First-principles data

1. α-quartz germanium oxide, nitrogen substituting for oxygen (NO), 5.56% N: HSE06@PBE computed highest occupied to lowest unoccupied eigenvalue gap 3.215 eV, net spin magnetic moment per cell 1 μ_B, largest local spin magnetic moment μ_spin 0.308 μ_B
2. tetragonal HfPt5Zn2 [I4/mmm]: r2SCAN net magnetic moment μ 0.00 Bohr magnetons per atom
3. monoclinic RuNi [C2/m]: LDA minimum interatomic distance 2.500 Å
4. tetragonal Nb5B2P [I4/mcm]: PBEsol D_calc 7.90 g/cm³, density of states at the Fermi level 0.23 per eV per atom
5. tetragonal Li2CaTi2N4 [I4_1/acd]: r2SCAN enthalpy of formation -1.33 eV/atom
6. tetragonal Li2PdSi2 [I4_1/amd]: isotropic Eliashberg theory in PBEsol superconducting Tc within the isotropic approximation to Eliashberg theory 0.6 K
7. trigonal Na3InCl6 [P-31c]: r²SCAN+rVV10 (on a learned potential's structures, which DFT didn't relax again where its forces were small, with any size correction from that potential's own relaxations) Na vacancy migration barrier 0.50 eV
8. cubic AlSb (aluminium antimonide) [F-43m], +4.5% biaxial strain in the (001) plane: PBEsol bulk modulus B 44 GPa [lab value: unstrained AlSb (F-43m): bulk modulus = 56 GPa]
9. tetragonal PbZnS2 [P-4m2]: r2SCAN volume 26.4 Å^3/atom
10. tetragonal MnTeO4 [I4_1md]: HSE06 bandgap calculated with the HSE06 hybrid functional 0.00 eV
11. tetragonal InGaAl2P4 [I-42m]: PBEsol (remark: without LO-TO splitting) highest optical phonon frequency at Γ 422 1/cm
12. hcp zinc metal [P6_3/mmc]: PBEsol volume 14.3 Å^3/atom [lab value: volume = 15.21 Å³/atom (diffraction)]
13. InGaN2 [P-4m2]: PET-OMat-S (machine-learned potential) lowest q = 0 optical phonon frequency ν_opt (minus sign if imaginary) 146.2 1/cm
14. monoclinic FeTaO4 (iron orthotantalate) [P2/c]: HSE06 computed bandgap energy 3.67 eV
15. Al5PAs4 [I-4m2], on the lattice of Ga5PAs4: LAK hole effective mass mh* harmonically averaged over directions 0.300 mₑ
16. B2 ruthenium monoaluminide: PBEsol electronic density of states near the Fermi level (within about 0.2 eV) 0.778 states/eV per atom, average Fermi velocity 5.671 10⁵ m/s, orientationally averaged unscreened plasma frequency 7.873 eV, product of resistivity and electron mean free path, averaged over directions 5.542 10⁻¹⁶ Ω m²
17. sinhalite (MgAlBO4): PBE0 enthalpy of formation -2.91 eV/atom
18. monoclinic Sb4S3Te3 [Cm], 2D sheet, 2 layers: MACE-MPA-0+D3(BJ) (machine-learned potential) cleavage energy 0.47 J/m^2
19. monoclinic Ba2MgZnS4 [Cm]: r²SCAN+rVV10 computed bandgap energy 2.48 eV
20. trigonal KNb3S6 [P-3m1]: r2SCAN enthalpy of formation -1.36 eV/atom
21. monoclinic RbTl2In2Br5 [P2]: r²SCAN+rVV10 D_calc 5.91 g/cm³, cohesive energy per atom 2.88 eV/atom
22. tetragonal K3LaSb2 [I-42d]: r2SCAN D_calc 3.20 g/cm³, ΔE vs. competing phases 75 meV per atom, cohesive energy per atom 2.74 eV/atom
23. In2AlP2As [I-4m2]: PET-OMat-S (machine-learned potential) lowest q = 0 optical phonon frequency ν_opt (minus sign if imaginary) 56.46 1/cm, isotropic average of the lattice thermal conductivity tensor at 300 K 17.62 W/(m·K), in-plane (⊥ c) lattice thermal conductivity at 300 K 20.38 W/(m·K), Tr(κL)/3 at 300 K with zero isotopic mass variance 17.64 W/(m·K)
24. trigonal TmCrTeO6 [P-31c]: r²SCAN+rVV10 (remark: 4f moments left out) site magnetic moment (max.) 2.39 μ_B, saturation magnetisation μ_0M_s 0.00 T, magnetic energy difference ΔE = E_other − EFM (lowest-energy other order) -9 meV per magnetic atom